rhombohedral AlGaP₂ (R3m, No. 160)
functional: r2SCAN
average second-order on-site IFC of Ga atoms: 167 N/m
average second-order on-site IFC of Al atoms: 185 N/m
average second-order on-site IFC of P atoms: 202 N/m

monoclinic Rh₂La₆N (P2₁/c, No. 14)
functional: r2SCAN
interstitial electron count per f.u.: 0.17

AuHfN (Pmmn)
functional: r2SCAN
asymmetry parameter η of the Hf EFG tensor: 0.35
principal EFG component Vzz at the N site: 1.02 ×10²¹ V/m²
asymmetry parameter η of the N EFG tensor: 0.26

LaAs2P (Pm)
functional: r2SCAN
mean Bader charge on lanthanum atoms: 1.68 e
mean Bader charge on arsenic atoms: -0.32 e
mean Bader charge on phosphorus atoms: -1.03 e

tetragonal AlGa₂P₂As (I-4m2, No. 119)
functional: r2SCAN
remark: doubtful: two programs disagree under PBEsol
electron effective mass m*: 0.36 m₀

orthorhombic BiLa₃O₇ (Cmcm, No. 63)
functional: r2SCAN
1D u_rms(La) at 298 K: 0.079 Å
1D u_rms(Bi) at 298 K: 0.060 Å
1D u_rms(O) at 298 K: 0.109 Å

amorphous Al74Si26 oxide
functional: r²SCAN+rVV10
remark: a learned potential made the glass
glass-limit thermal conductivity at room temperature from Cahill's formula: 1.3 W m⁻¹ K⁻¹
high-T Cahill-Watson-Pohl minimum thermal conductivity: 1.7 W m⁻¹ K⁻¹
longitudinal elastic wave speed: 7.34 km/s
shear sound velocity: 4.13 km/s

monoclinic C₆H₁₂ClNO₃ (P2₁, No. 4)
functional: r²SCAN+rVV10
2p orbital population per C atom (occupied states): 2.7
occupied C 2p band center relative to the valence band maximum: -4.69 eV
1s orbital population per H atom (occupied states): 0.6
occupied H 1s band center relative to the valence band maximum: -5.32 eV
2p orbital population per O atom (occupied states): 4.6
occupied O 2p band center relative to the valence band maximum: -3.43 eV

Sc2Te3 (R-3c), (10-11) surface, 8.9 Å film
functional: HSE06
surface ionization energy: 5.79 eV

monoclinic GaCuO (P2₁/m, No. 11)
functional: r2SCAN
calculated VBM–CBM gap: 0.00 eV

tetragonal Ge₅Si (I-4m2, No. 119)
functional: PBEsol
calculated Eg^dir: 0.427 eV

triclinic NaKS₂O₇ (P-1, No. 2)
functional: r2SCAN
abs(CQ) for Na: 2.74 MHz
highest ν_NQR(Na): 1.54 MHz

orthorhombic ZnSr₂F₆(112) slab (Cmce, No. 64), top layer F (out of SrF₂), then F and Sr, from the bulk band edges
functional: r2SCAN
E_vac − E_CBM: 1.63 eV

MoCrCo (Imma)
functional: r2SCAN
unscreened Drude plasma frequency ħω_p: 3.29 eV
lowest bare plasma energy over all polarisations: 3.18 eV
energy of the lowest plasmon mode: 10.29 eV
−ε1/ε2 at 633 nm: 0.07
solar energy absorption of an opaque layer: 35 %
daylight transmittance of a 10 nm film: 12 %

B-type dysprosium oxide
functional: r2SCAN
modulus of elasticity in shear: 71.1 GPa
elastic modulus (E): 186 GPa
Poisson ratio: 0.31
density: 9.06 g/cm³
bulk modulus B: 158 GPa
elastic anisotropy index Aᵁ: 0.86
experiment: Dy2O3 (Ia-3): Young's modulus = 170 GPa (nonporous), bulk modulus = 150.6 GPa (polycrystal, sonic resonance); Dy2O3 (Mn2O3 type, Ia-3): shear modulus = 64.4 GPa (polycrystal, 298 K, resonance), Poisson's ratio = 0.313 (polycrystal, 298 K, resonance); Dy2O3 (cubic, Ia-3): density = 8.17 g/cm³ (theoretical density)

AsTeCl (P63mc)
functional: r²SCAN+rVV10
bulk modulus: 31 GPa